Calculated properties

SCAN run on ZnWO4 (zinc tungsten oxide) (No. 13) finished: longitudinal speed of sound = 5.45 km/s, transverse speed of sound = 2.60 km/s, Debye temperature = 389 K
vdW-DF3-opt2 run on CaO (calcium oxide) finished: longitudinal speed of sound = 8.08 km/s, transverse speed of sound = 4.88 km/s, Debye temperature = 672 K [experiment: longitudinal speed of sound 8.211 km/s (rock salt, 298 K, Hill average of single-crystal constants, pulse ultrasonics), transverse speed of sound 4.92 km/s (rock salt, 298 K, Hill average of single-crystal constants, ultrasonic pulse), Debye temperature 654 K (lime, polycrystal, 298 K, from elastic constants, 98% dense)]
AM05 run on Sr (Fm-3m) finished: longitudinal speed of sound = 2.77 km/s, transverse speed of sound = 1.59 km/s, Debye temperature = 130 K [experiment: longitudinal speed of sound 2780 m/s (293 K), transverse speed of sound 1.45 km/s, Debye temperature 147 K (fcc)]
r2SCAN+rVV10 run on a-SiO2-K2O-B2O3 (19.1 mol% K2O and 8.3 mol% B2O3, balance SiO2) (remark: a learned potential made the glass) finished: longitudinal speed of sound = 4.38 km/s, transverse speed of sound = 2.54 km/s
LAK run on hexagonal Sc3In (No. 194) finished: longitudinal speed of sound = 5.31 km/s, transverse speed of sound = 3.14 km/s, Debye temperature = 358 K [experiment: Debye temperature 343 K (from elastic constants, sound velocity)]
vdW-DF-cx run on Nb2AlC MAX phase (P63/mmc) finished: longitudinal speed of sound = 7.28 km/s, transverse speed of sound = 4.30 km/s, Debye temperature = 581 K [experiment: longitudinal speed of sound 7165 m/s, or 7.165 km/s (211 MAX phase), transverse speed of sound 4.31 km/s (by ultrasonic pulse echo, on a polycrystal), Debye temperature 577 K (211 MAX phase, from elastic constants)]
r2SCAN+rVV10 run on a-Al0.43Mg0.23Si0.18B0.16OxNy (N/(N+O) = 0.47) (remark: a learned potential made the glass) finished: longitudinal speed of sound = 8.20 km/s, transverse speed of sound = 4.53 km/s
r2SCAN+rVV10 run on a-Si0.79B0.21O1.895 (remark: a learned potential made the glass; the cells have voids) finished: longitudinal speed of sound = 5.18 km/s, transverse speed of sound = 3.16 km/s